First-principles data

We ran DFT (PBEsol) on Li2RbCs3P2 in Pm (uniaxially strained by -1.5% along [100]) (remark: without LO-TO splitting) and found that its highest zone-center phonon frequency is 504 cm⁻¹.

We ran PET-OMAD-S (machine-learned potential) on Bi2La3S in Immm (remark: without LO-TO splitting) and found that its highest zone-center phonon frequency is 223 cm⁻¹.

When rock-salt baria in Fm-3m (under biaxial strain of +1% in the (001) plane) is calculated with PET-OMat-S (machine-learned potential) (remark: without LO-TO splitting), the highest zone-center phonon frequency is 116 cm⁻¹. Experiment gives unstrained BaO (Fm-3m) a highest zone-centre phonon of 146 cm⁻¹ (infrared TO mode).

When stannite HgCu2GeS4 in I-42m (under biaxial strain of -1% in the (110) plane) is calculated with r2SCAN meta-GGA (remark: without LO-TO splitting), the highest zone-center phonon frequency is 380 cm⁻¹.

We ran PET-MAD-S 1.6 (machine-learned potential) on InGaY2N4 in R3m (remark: without LO-TO splitting) and found that its highest zone-center phonon frequency is 654 cm⁻¹.

We ran r²SCAN+rVV10 on diphosphorus trisulfide in Pmn2_1 (remark: without LO-TO splitting) and found that its highest zone-center phonon frequency is 510 cm⁻¹.

We ran r²SCAN+U on quadruple perovskite Fe4Cu3LaO12 (remark: without LO-TO splitting) and found that its highest zone-center phonon frequency is 589 cm⁻¹.

When CuAuK2Se2 in C2/m is calculated with DFT-LDA (remark: without LO-TO splitting), the highest zone-center phonon frequency is 330 cm⁻¹.

When AlGa4P3As2 in R3m (under biaxial strain of -1.5% in the (10-10) plane) is calculated with DFT (PBEsol) (remark: without LO-TO splitting), the highest zone-center phonon frequency is 434 cm⁻¹.

We ran r2SCAN meta-GGA on thortveitite-type dicalcium diarsenate (remark: without LO-TO splitting) and found that its highest zone-center phonon frequency is 933 cm⁻¹.

When CaF2-type platinum dialuminide (uniaxially strained by +2.4% along [111]) is calculated with HSE06 hybrid DFT (remark: without LO-TO splitting), the highest zone-center phonon frequency is 292 cm⁻¹.

When BaPdO3 in P63mc (-2.4% uniaxial strain along [11-20]) is calculated with DFT (PBEsol) (remark: without LO-TO splitting), the highest zone-center phonon frequency is 603 cm⁻¹.